Simulation summary

Q: What does PBEsol give for BeZnS2 (P3m1) (-1% uniaxial strain along [0001])?
A: The lattice constant a is 3.602 Å, the lattice constant c is 5.895 Å, the density is 3.472 g/cm³, the mean distance to the nearest neighbour is 2.149 Å, the shortest distance from Zn to its first shell of neighbours is 2.266 Å and the longest distance from Zn to its first shell of neighbours is 2.290 Å.

Q: What does HSE06 give for KHS (P2₁/m)?
A: The calculated least direct gap is 4.44 eV.

Q: What does r2SCAN give for Ru₃SnB (Pm3̄m)?
A: The magnetic moment is 0.00 μB per atom.

Task: estimate the r2SCAN result for B2 ScAg (Pm-3m).
Answer: formation energy -0.29 eV per atom
Measurements on it find a formation enthalpy of -52.5 kJ/mol, or -0.272 eV/atom.

Q: What does HSE06 give for Ca₄SnSBr₂ (Cccm)?
A: The calculated least direct gap is 0.69 eV.

Task: estimate the r2SCAN result for D024 TiPt₃.
Answer: magnetic moment 0.00 μB per atom

Task: estimate the r2SCAN+rVV10 result for TiMnRh₄Al₂ (P4/mmm).
Answer: volume 13.7 Å³ per atom

Task: estimate the r2SCAN+rVV10 result for hexagonal BaTiS₃ (P6₃/mmc).
Answer: magnetic moment 0.00 μB per atom

Task: estimate the r2SCAN+rVV10 result for KU₂Se₆ (Immm) (remark: the magnetic order is undecided).
Answer: magnetic moment 0.46 μB per atom

Q: What does r2SCAN give for TlSb (Fm3̄m)?
A: The calculated band gap is 0.00 eV.

Task: estimate the PBE force theorem, Monte Carlo result for Mn4Ni3CuAs4 (P-43m) (transition: Curie).
Answer: Curie temperature by the force theorem 647 K

Task: estimate the TASK result for Ra2SrBr6 (P-6).
Answer: calculated band gap 6.29 eV

Q: What does LDA give for Heusler TiNi₂Ga?
A: The volume is 11.9 Å³ per atom.
In experiments on TiNi2Ga (Fm-3m), the volume is 12.71 Å³/atom (diffraction).

Task: estimate the r2SCAN result for ZrSiO4 (I41/amd).
Answer: density 4.63 g/cm³, energy above competing phases -41 meV/atom and cohesive energy 7.02 eV/atom
When it is measured, the density is 4.7 g/cm³ (α).

Q: What does r2SCAN give for HfNbCN (P3m1)?
A: The resistivity from phonons at 300 K (in the basal plane) is 32.80 μΩ cm, the resistivity from phonons at 300 K (along c) is 18.32 μΩ cm, the electron-phonon coupling constant λ is 0.292 and the electrons' mean free path at 300 K is 15.06 nm.

Task: estimate the r2SCAN+rVV10 result for Li₃AuS₂ (Ibam).
Answer: lowest optical vibration at Γ 63 cm⁻¹ and highest vibration at Γ, with the longitudinal shift 435 cm⁻¹